Computed values

At the DFT (r2SCAN) level, La2Al2GeS8 in Cmc21 (remark: signs depend on the cell's orientation) shows a NLO coefficient d33 of 5.94 pm/V, a NLO coefficient d32 of 2.19 pm/V and a NLO coefficient d31 of -0.50 pm/V.

According to r2SCAN + spin-orbit coupling, triclinic C8H12BrNO3 in P1 has a r²SCAN bandgap including SOC of 3.55 eV.

According to r2SCAN+rVV10, triclinic C10H12O4N2 in P-1 has an average QTAIM atomic volume of C of 8.5 Å^3, an average QTAIM atomic volume of H of 5.0 Å^3, an average QTAIM atomic volume of O of 15.0 Å^3 and an average QTAIM atomic volume of N of 16.0 Å^3.

At the DFT-PBEsol level, trigonal Fe-Pd compound Fe2Pd7 in P-31m shows a magnetic moment of 0.96 μB per atom.

According to DFT-PBEsol, rhombohedral AlB4P5 in R3m has a frequency of the lowest Γ-point optical mode (negative values denote imaginary frequencies) of 89.51 cm⁻¹.

At the DFT (r2SCAN) level, rhombohedral potassium sodium lithium silicide K27NaLi4Si32 in R3 shows an average volume per atom of 30.5 Å³ per atom.

At the DFT-PBEsol level, tetragonal Al4N2PAs in I-4 shows a frequency of the lowest Γ-point optical mode (negative values denote imaginary frequencies) of 150.1 cm⁻¹, a lattice thermal conductivity at 300 K, averaged over x, y and z of 35.22 W/m·K, a phonon thermal conductivity perpendicular to the c-axis at 300 K of 37.00 W/m·K, a c-axis κ_lat at 300 K of 31.66 W/m·K and an average lattice thermal conductivity of the isotopically pure crystal at 300 K of 35.23 W/m·K.

At the hybrid DFT (HSE06) level, monoclinic calcium manganese aluminum oxide Ca2MnAlO6 in P21/c shows a largest absolute integrated magnetization in any Mn atomic sphere of 2.48 μ_B and a largest absolute integrated magnetization in any O atomic sphere of 0.20 μ_B.

At the r2SCAN+rVV10 level, rhombohedral thallium erbium selenide TlErSe2 in R-3m (temp. 600 K) shows a cubic anharmonic force as a percentage of the harmonic force at classical thermal displacements of 29, a percent of heat-carrying phonon scattering due to four-phonon processes of 31 and an off-diagonal contribution to lattice thermal conductivity in percent of 14.

According to Stillinger-Weber (force field), orthorhombic HgZn4Se4Te in Imm2 has a polycrystalline shear modulus in the Voigt-Reuss-Hill approximation of 27.38 GPa, an aggregate Young's modulus Y (VRH) of 72.31 GPa, a ν (Hill average) of 0.320, a longitudinal wave speed cL in a polycrystal of 4.147 km s⁻¹, a S-wave velocity of the polycrystalline material of 2.132 km s⁻¹ and a Debye temperature (elastic) of 243.2 K.

At the DFT (r2SCAN) level, HfNb2P in Cmcm shows an average volume per atom of 17.4 Å³ per atom.

According to DFT (r2SCAN), the Ti_Hf–V_Hf complex in tetragonal hafnium orthosilicate (HfSiO4) in I41/amd (remark: the host may rearrange around Ti_Hf–v_Hf(+2); the host may rearrange around Ti_Hf–v_Hf(+1)) has a transition level ε(2+/1+) measured from the VBM of -0.01 eV.

At the hybrid DFT (HSE06) level, trigonal cadmium antimonide CdSb2 in P-3m1 shows a heat of formation of 0.07 eV per atom.

According to DFT (r2SCAN), tetragonal Ti-Pd-Al compound Ti12PdAl3 in P4/mmm has a Ti 3d PDOS at EF (states/eV/Ti atom) of 1.10, a Pd 4d PDOS at EF (states/eV/Pd atom) of 0.23 and an Al 3p PDOS at EF (states/eV/Al atom) of 0.14.

According to DFT (r2SCAN), orthorhombic cesium lanthanum zinc telluride CsLaZnTe3 in Cmcm has a κph,a (300 K, r2SCAN BTE) of 1.15 W/m·K, a lattice contribution to the thermal conductivity along b at 300 K (Boltzmann transport, r2SCAN meta-GGA) of 0.27 W/m·K, a κL along c at 300 K (r2SCAN-BTE) of 0.63 W/m·K, a phonon mean free path at 50% cumulative lattice thermal conductivity at 300 K (BTE, r2SCAN) of 8.7 nm, an average LTC at 300 K excluding isotope scattering, from r2SCAN Boltzmann transport calculations of 0.69 W/m·K and a four-phonon contribution to the total scattering rate of heat-carrying phonons at 300 K (BTE, r2SCAN) of 13.5 %.

At the DFT-PBEsol level, monoclinic Ba-Ir-Al-Ga compound Ba2Ir2Al7Ga in P2/m (remark: without LO-TO splitting) shows a highest phonon wavenumber at q = 0 (without LO–TO splitting) of 474 cm⁻¹.

According to r2SCAN shifted to the HSE06 gap, tetragonal Ga2GeS in I-42d has a refractive index extrapolated to infinite wavelength of 3.21, a clamped-ion dielectric permittivity ε(∞) of 10.3, a n at 589 nm of 3.91, a long-wavelength birefringence of 0.116, an optical anisotropy Δn (589 nm) of 0.394 and a direct absorption onset at α = 1 μm⁻¹ of 1.69 eV.

According to DFT (r2SCAN), Mg5MnRh6 in Cmmm has a density of states at the Fermi level of 0.46 per eV per atom.

At the r2SCAN+rVV10 level, monoclinic lithium protactinium bromide LiPaBr4 in C2/m shows a heat of formation of -1.61 eV per atom.

According to DFT (r2SCAN), hexagonal rubidium scandium sulfide RbScS2 in P63/mmc has a maximum directional lattice thermal conductivity at 300 K from the Boltzmann transport equation with r2SCAN of 5.04 W/m·K.

According to DFT-PBEsol, tetragonal rutile stannic oxide has an average volume per atom of 12.2 Å³ per atom. In experiments on it, the volume is 11.91 Å³/atom (diffraction).

At the DFT (r2SCAN) level, tetragonal yttrium titanium nickel germanide Y2TiNi3Ge4 in P-4m2 shows a Bader partial charge averaged over Y sites of 1.73 e, a Bader partial charge averaged over Ti sites of 1.29 e, a Bader partial charge averaged over Ni sites of -0.62 e and a Bader partial charge averaged over Ge sites of -0.73 e.

At the DFT (r2SCAN) level, monoclinic rubidium sodium neptunium oxide Rb2NaNpO4 in P2/m shows an electron m* (∥ b) of 3.9 mₑ.

At the DFT (r2SCAN) level, triclinic Na2GeOsO6 in P1 shows a VB1–VB2 splitting in the spin channel of the VBM of 0.23 eV.

At the DFT (r2SCAN) level, tetragonal barium calcium zirconium oxide Ba4CaZr5O15 in P4/m shows a Ba 5p electron count per atom (filled states) of 5.9, an occupied Ba 5p band center relative to the valence band maximum of -10.69 eV, a Zr 4d electron count per atom (filled states) of 1.8, an occupied Zr 4d band center relative to the valence band maximum of -2.80 eV, an O 2p electron count per atom (filled states) of 5.1 and an occupied O 2p band center relative to the valence band maximum of -1.71 eV.

According to PET-OMAD-S (machine-learned potential), 4H-Ag in P63/mmc (-2% biaxial strain in the (0001) plane) has a frequency of the lowest Γ-point optical mode (negative values denote imaginary frequencies) of 54.05 cm⁻¹.

According to hybrid DFT (HSE06), CaCoAs2O7 in P21/c has a largest absolute integrated magnetization in any Co atomic sphere of 2.60 μ_B.

At the SevenNet-l3i5 (machine-learned potential) level, triclinic MgCdZnSe2S in P1 shows a bulk elastic modulus of 50 GPa.

According to hybrid DFT (HSE06), the (110) facet of cubic Pt-Pd-Cu compound PtPdCu2 in Fm-3m (10.5 Å slab) has a WF of 5.30 eV.

At the r2SCAN with HSE06 band edges level, V_As in tetragonal magnesium arsenide MgAs4 in P41212 (8b position, fractional coordinates 0.02, 0.9, 0.13, optimal growth conditions for forming the defect) (remark: further charges may be stable) shows a ΔEf(q = +1) with the Fermi energy at the VBM of 0.61 eV, a ΔEf(q = 0) with the Fermi energy at the VBM of 1.48 eV and a ΔEf(q = -1) with the Fermi energy at the VBM of 2.33 eV.

According to HSE06 + spin-orbit coupling, positive charge carriers (holes) in trigonal WMo3Se4S4 in P3m1 has a S at carrier concentration 1e+18 cm⁻³ and T = 300 K of 496 uV/K, a S at carrier concentration 1e+19 cm⁻³ and T = 300 K of 303 uV/K, a S at carrier concentration 1e+20 cm⁻³ and T = 300 K of 141 uV/K and a S at carrier concentration 1e+21 cm⁻³ and T = 300 K of 34 uV/K.

At the hybrid DFT (HSE06) level, tetragonal magnesium iron rhodium oxide MgFeRhO4 in P4122 shows a largest absolute integrated magnetization in any Fe atomic sphere of 3.83 μ_B and a largest absolute integrated magnetization in any O atomic sphere of 0.15 μ_B.